First-principles data

[r2SCAN] trigonal La2AgAuGe2 (P3m1): La-5d N(E_F) per eV per La atom = 0.23, La-4f N(E_F) per eV per La atom = 0.015, Ag-4d N(E_F) per eV per Ag atom = 0.015, Au-5d N(E_F) per eV per Au atom = 0.013, Ge-4s N(E_F) per eV per Ge atom = 0.002, Ge-4p N(E_F) per eV per Ge atom = 0.043
[r2SCAN] Ba2Pt6ZnB (R-3m): electric field gradient (EFG) V_zz at barium nuclei = -2.36 ×10²¹ V/m², asymmetry parameter of the electric field gradient at Ba = 0.00, absolute value of the nuclear quadrupole coupling constant of barium = 13.5 MHz, maximum barium nuclear quadrupole resonance (NQR) frequency = 6.74 MHz, electric field gradient (EFG) V_zz at zinc nuclei = -9.60 ×10²¹ V/m², asymmetry parameter of the electric field gradient at Zn = 0.00
[r2SCAN with HSE06 band edges] monoclinic Ca4Ta2O9 (P2_1/c), vanadium incorporated on the Ta sublattice, site 4e at 0.17 0.51 0.34 (remark: further charges may be stable): free-to-bound emission linewidth at room temperature (hole capture in charge state -1) = 0.68 eV
[PBE0-1/3] Rh2O3(II)-type indium(III) oxide (remark: without LO-TO splitting): maximum zone-center phonon frequency (no LO-TO splitting) = 643 cm-1 [experimental value: In2O3 (cubic bixbyite, Ia-3): highest zone-centre phonon = 628 cm⁻¹ (powder, 300 K, Raman scattering)]